| formula | space group | case | experiment | theory | remark | result |
|---|---|---|---|---|---|---|
| intermetallic SrAgGa2 | Cmcm | - | - | r²SCAN | - | colour CIELAB (L*) 81; colour CIELAB (a*) 1; colour CIELAB (b*) 3; colour CIELAB (C*) 3 |
| scandium zirconium molybdenum oxide (ScZrMoO6) | P42nm | - | - | r2SCAN+U | - | formation energy -3.10 eV per atom |
| Cs2Bi2PaTe6 | C2/m | - | - | r2SCAN+rVV10 | - | electron mass (along b) 1.5 m_e; electron mass (at 3° from a) 2.3 m_e; electron mass (at 3° from the normal to the ab plane) 13 m_e |
| Mo2BC | Cmcm | Va_B^× defect, boron chemical potential at its upper limit | - | r²SCAN | - | formation energy 1.01 eV |
| SrS2O7 | P-1 | holes | - | HSE06 with spin–orbit coupling | The holes are so heavy that they may hop rather than move in bands, which the calculation assumes | highest power factor over relaxation time (300 K) 3.5 ×10¹⁰ W/(m K² s) |
| barium aluminum telluride (BaAl2Te4) | P4/nbm | holes | - | HSE06 with spin–orbit coupling | - | Seebeck coefficient at 900 K (doping 1e+18 per cm³) 666 μV/K; Seebeck coefficient at 900 K (doping 1e+19 per cm³) 468 μV/K; Seebeck coefficient at 900 K (doping 1e+20 per cm³) 275 μV/K; Seebeck coefficient at 900 K (doping 1e+21 per cm³) 97 μV/K |
| ordered K0.8Na0.2Cl | R-3m | - | - | r2SCAN+rVV10 | - | mean electron effective mass 0.45 electron masses |
| strontium magnesium iridium oxide (SrMgIrO6) | P312 | - | - | r²SCAN | - | Curie Weiss temperature 197 K |
| Co2RuZnC | P4/mmm | - | - | r2SCAN with spin–orbit coupling | - | orbital moments (spins along c, C) -0.002 μB; orbital moments (spins along a, Co) 0.057 μB; orbital moments (spins along a, C) 0.000 μB |
| Ti5SnIn2O2 | I4/mmm | - | - | r2SCAN+D3(BJ) | - | volume 15.8 Å³ per atom |
| vanadium iron ruthenium arsenide (V2FeRuAs2) | P21/m | - | - | r²SCAN | - | formation energy -0.36 eV per atom |
| beryllium manganese bromide (Be2MnBr6) | Ibam | - | - | r2SCAN+U+rVV10 | - | electrons per atom (filled shells, Mn 3d) 5.2; band centre from the valence band top (filled shells, Mn 3d) -2.90 eV; electrons per atom (filled shells, Br 4p) 5.3; band centre from the valence band top (filled shells, Br 4p) -1.77 eV |
| magnesium aluminum sulfide (MgAl4S7) | Pmn21 | - | - | r²SCAN | - | powder d 3.26 pm/V; largest d with pump and harmonic polarised alike 5.30 pm/V; Miller ratio 0.111 pm/V |
| MgGe2O5 | P-1 | at 600 K | - | r²SCAN | - | lattice thermal conductivity within one 100 nm grain (a) 3.7 W/(m K); lattice thermal conductivity within one 100 nm grain (b) 3.7 W/(m K); lattice thermal conductivity within one 100 nm grain (c) 3.5 W/(m K) |
| AlGa3P2As2 | Fmm2 | (100) plane strained biaxially by +1% | - | PBEsol+D3 | - | volume 21.7 Å³ per atom |
| intermetallic Ca3Ag2Au9 | Immm | - | - | r²SCAN | - | volume 21.1 Å³ per atom |
| Sc6Zn5Al | Cmmm | - | - | LDA | - | density of states within about 0.4 eV of the Fermi level 0.792 states/eV per atom |
| rubidium sodium thulium fluoride (RbNa2TmF6) | R3 | Mg_Na defect, site 3a: 0 0 0.22 | - | r2SCAN with HSE06 band edges | further charges may be stable; 4f levels left out | transition level above valence band (+1/0) 7.44 eV; transition level below conduction band (+1/0) 1.08 eV |
| LaCN2Br | P21/m | - | - | r²SCAN | - | shear modulus 38 GPa; Young's modulus 98 GPa |
| barium hafnium oxide (Ba2HfO4) | Pbam | - | - | r2SCAN-L | - | hole mass (harmonic mean over directions) 1.579 m_e |
| Ag5SbS4 | Cmc21 | Pb_Sb defect, substituted fraction x = 1/4 | undoped Ag5SbS4 (stephanite, Cmc21): band gap = 1.62 eV (powder, diffuse reflectance spectroscopy) | HSE06 | - | calculated widest gap near the Fermi level 1.397 eV |
| aluminum gallium oxide (AlGaO3) | C2/c | (001) plane strained biaxially by -0.8% | - | SOGGA | - | hole mass (harmonic mean over directions) 1.963 m_e |
| Ag2SrGeSe4 | Pmn21 | - | - | HSE06 | - | calculated least direct gap 1.90 eV; calculated band gap with spin-orbit coupling 1.57 eV |
| inverse spinel SnZn2O4 | P4122 | - | SnZn2O4 (inverse cubic spinel, Fd-3m): bulk modulus = 150 GPa (300 K, high-pressure synchrotron powder XRD) | r2SCAN+rVV10 | - | bulk modulus 169 GPa |
| rubidium magnesium titanium sulfide (Rb2MgTiS4) | I-4 | - | - | r2SCAN+rVV10 | - | mean Bader charge (Rb) 0.83 e; mean Bader charge (Mg) 1.67 e; mean Bader charge (Ti) 1.83 e; mean Bader charge (S) -1.29 e |
| magnesium gold bismuth telluride (MgAuBiTe3) | P21/m | (110)-oriented surface, 7.8 Å thick | - | optB86b-vdW | - | calculated band gap 1.01 eV |
| BiAg2LaO2Se2 | P4mm | - | - | HSE06 | - | calculated least direct gap 1.28 eV; calculated band gap with spin-orbit coupling 0.92 eV; calculated least direct gap with spin-orbit coupling 0.99 eV |
| film of bcc potassium(110) on antifluorite potassium sulfide (110), coincidence cell 2 | - | - | - | r2SCAN+rVV10 | this method failed a lab check: work of separation | work of separation 0.332 J/m² |
| TiHfCSe | P-6m2 | - | - | r²SCAN | - | resistivity times mean free path along worst axis 53.0 ×10⁻¹⁶ Ω m² |
| Hf2CS MAX phase | P63/mmc | - | - | r²SCAN | - | plasma frequency 3.44 eV; rms Fermi velocity 6.86 ×10⁵ m/s; resistivity times mean free path 30.2 ×10⁻¹⁶ Ω m²; lowest plasma frequency 2.80 eV; highest plasma frequency 3.72 eV; resistivity times mean free path along best axis 25.8 ×10⁻¹⁶ Ω m² |
| intermetallic Ba2Mg3Al | R-3m | - | - | mBEEF | - | density of states within about 0.2 eV of the Fermi level 0.815 states/eV per atom |
| intermetallic Nb2Ni3RhZn2 | Pn-3m | - | - | r²SCAN | - | net magnetic moment 0.00 μB per atom |